- LaCu2Si2 [I4/mmm]: r²SCAN atomic volume 17.0 Å³ per atom
- Cs2Pb2BrCl5 [Cm]: r2SCAN+SOC atomic volume 35.0 Å³ per atom
- Ca2ZrO4 [P2_1/c]: r²SCAN atomic volume 14.1 Å³ per atom
- HfZr2Pt9 [P4/mmm]: r²SCAN atomic volume 16.2 Å³ per atom
- RbAlF4 [P4/mbm]: r2SCAN+rVV10 atomic volume 13.4 Å³ per atom; vs experiment: volume 13.84 Å³/atom (diffraction)
- Heusler LiNi2Sn: r²SCAN atomic volume 13.1 Å³ per atom; vs experiment: volume 13.25 Å³/atom (diffraction)
- Hf2Ti2BiSb [I4mm]: HSE atomic volume 20.6 Å³ per atom
- FeRu3Al12 [Amm2], under biaxial strain of -0.75% in the (001) plane: GGA-PBEsol atomic volume 16.5 Å³ per atom
- AgSn2TeSe2 [I4/mmm]: r²SCAN atomic volume 26.4 Å³ per atom
- CsRbH2Cl4 [I422], 0.5 GPa: r²SCAN atomic volume 27.5 Å³ per atom
- CuRuO4 [Cmmm]: r²SCAN atomic volume 10.1 Å³ per atom
- Tl2NbV5O16 [P2_1/m]: r²SCAN atomic volume 14.3 Å³ per atom
- CrMn3As4 [P2/m]: r²SCAN atomic volume 17.4 Å³ per atom
- Sc3HfAl2C2 [P3m1]: LAK atomic volume 17.6 Å³ per atom
- TaBO4 [I41/amd]: r²SCAN atomic volume 8.8 Å³ per atom; vs experiment: volume 8.82 Å³/atom (diffraction)
- Lu4Zn5Ge6 [Cmc2_1]: r²SCAN atomic volume 19.0 Å³ per atom; vs experiment: volume 19.25 Å³/atom (diffraction)
- Ti5Si3C [P6_3/mcm]: r²SCAN atomic volume 13.8 Å³ per atom
- SrAg2Se2 [P-3m1]: GGA-PBEsol atomic volume 23.8 Å³ per atom
- InMn2Rh3 [P4/mmm]: GGA-PBEsol atomic volume 14.3 Å³ per atom
- Al4N3P [P3m1], at 3 GPa: TM atomic volume 12.2 Å³ per atom
- TaVO5 [P4/n]: r²SCAN atomic volume 13.0 Å³ per atom; vs experiment: TaVO5 (Pnma): volume 16.19 Å³/atom (diffraction)
- Al8As3PSb4 [R-3m]: r²SCAN atomic volume 20.5 Å³ per atom
- BiAs3 [R-3m]: r²SCAN atomic volume 27.1 Å³ per atom
- Ga2SeSTe [Cc]: HSE atomic volume 27.9 Å³ per atom
- ZnCN2 [R-3m], under biaxial strain of -2.4% in the (11-20) plane: r²SCAN atomic volume 10.4 Å³ per atom; vs experiment: unstrained ZnCN2 (I-42d): volume 13.16 Å³/atom (293 K, diffraction)
- Cs2KYCl6 [P21/c]: r2SCAN+rVV10 atomic volume 33.7 Å³ per atom
- SrGa2O4 [P2_1]: r²SCAN atomic volume 14.5 Å³ per atom; vs experiment: SrGa2O4 (P21/c): volume 14.42 Å³/atom (diffraction)
- ZrNiAg2 [Pmma]: r²SCAN atomic volume 16.8 Å³ per atom
- Sn2PbSi [P3m1]: r²SCAN atomic volume 32.5 Å³ per atom
- Mg3ZnSi2O8 [Cm], +1% uniaxial strain along [001]: HSE atomic volume 8.8 Å³ per atom
- rhombohedral BaTiO3 [R3m], 5 GPa: rigid-ion Morse (force field) (remark: doubtful) atomic volume 12.5 Å³ per atom; vs experiment: BaTiO3 (R3m) at ambient pressure: volume 12.84 Å³/atom (diffraction)
- CH6Cl3HgN [P3_2]: r2SCAN+rVV10 atomic volume 13.8 Å³ per atom